First-principles data

We ran DFT-PBEsol on 2H-SiC (uniaxial [0001] strain of -1.2%) and found that its E_strained − E_unstrained is 2.546 meV atom⁻¹ and its tension-positive uniaxial stress is -6.521 GPa.

When Ra2AgO3 (space group Immm) is calculated with DFT-HSE06, the volumetric mass density is 8.63 g/cc.

When TiTa₂Re (space group Fm-3m) is calculated with DFT-r2SCAN, the spin polarization P of the electric current (P < 0 for minority spin) is 0.0 %, the smallest principal plasma frequency is 4.49 eV, the ω_p (maximum over directions) is 4.49 eV, the ρ_0λ is 12.3 10⁻¹⁶ Ω m², the (ρλ)_min (best transport axis) is 12.3 10⁻¹⁶ Ω m² and the resistivity × electron MFP, worst axis is 12.3 10⁻¹⁶ Ω m².

When NbAs (space group I4₁md) is calculated with DFT-PBEsol (remark: without LO-TO splitting), the highest optical phonon frequency at Γ is 273 cm-1. In the lab, NbAs (I41md) shows a highest zone-centre phonon of 268.2 cm⁻¹ (non-centrosymmetric body-centred tetragonal (NbAs type), single crystal, 300 K, polarized micro-Raman).

When GdNi₂Be₃ (space group P6/mmm) is calculated with DFT-r2SCAN, the ΔH_f is -0.29 eV/atom.

When Y₇Rh₅Te₈ (space group Amm2) is calculated with r²SCAN+rVV10, the volumetric mass density is 6.83 g/cc, the signed distance to the hull of all other phases (positive above) is 19 meV atom⁻¹ and the cohesive energy of the solid is 5.31 eV/atom.

We ran rev-vdW-DF2 on BN (space group P-6m2) (+3% (0001) biaxial strain) and found that its E_strained − E_unstrained is 49.62 meV atom⁻¹ and its average of the two in-plane principal stresses (tension taken as positive) is 28.29 GPa.

When SrPbRu₂O₆ (space group Amm2) (+2.4% (001) biaxial strain) is calculated with DFT-PBEsol, the lattice constant a is 7.575 Å, the lattice parameter b is 3.294 Å, the lattice parameter c is 9.836 Å, the volumetric mass density is 8.023 g/cc, the mean nearest-neighbour distance is 2.107 Å and the distance from ruthenium to the closest atom in its first coordination shell is 1.957 Å.